Computed values

With PBEsol, we obtain for ScAuGa [P6<sub>3</sub>mc] a mean atomic volume of 17.8 Å3/atom.
With PBE, we obtain for MnVP<sub>2</sub> [P-3m1] a mean atomic volume of 13.1 Å3/atom.
Calculations on ordered Fe<sub>3</sub>In<sub>0.5</sub>Ga<sub>0.5</sub>Sn [R3m] with r2SCAN yield a mean atomic volume of 15.8 Å3/atom.
Experiment gives GaN (P63mc) a volume of 11.52 Å³/atom (diffraction). Calculations on wurtzite gallium(III) nitride [P6<sub>3</sub>mc] with GFN1-xTB (tight binding) yield a mean atomic volume of 13.0 Å3/atom.
Calculations on KCu<sub>3</sub>Sb<sub>5</sub> [P6/mmm] with r2SCAN yield a mean atomic volume of 25.7 Å3/atom.
Calculations on Co4Cr16O39 [Pmm2] with r2SCAN+U yield a mean atomic volume of 9.5 Å3/atom.
With HSEsol, we obtain for alpha-Mg3Bi2 [P-3m1] a mean atomic volume of 27.2 Å3/atom.
Calculations on ScIr<sub>2</sub>In [Fm-3m] with r2SCAN yield a mean atomic volume of 16.5 Å3/atom.
With PBEsol, we obtain for La<sub>2</sub>Cd<sub>3</sub>Sn<sub>3</sub> [R-3m] a mean atomic volume of 25.6 Å3/atom.
As measured, BaNiO2 (Cmcm) has a volume of 15.66 Å³/atom (diffraction). Calculations on BaNiO2 [No. 19] with r2SCAN+U yield a mean atomic volume of 15.5 Å3/atom.
Calculations on KScTe<sub>2</sub> [R3m] with r2SCAN+rVV10 yield a mean atomic volume of 32.1 Å3/atom.
When TlAsS2 (P21/c) is measured, the volume is 25.61 Å³/atom (diffraction). Calculations on TlAsS2 [R-3] with r2SCAN+rVV10 yield a mean atomic volume of 27.0 Å3/atom.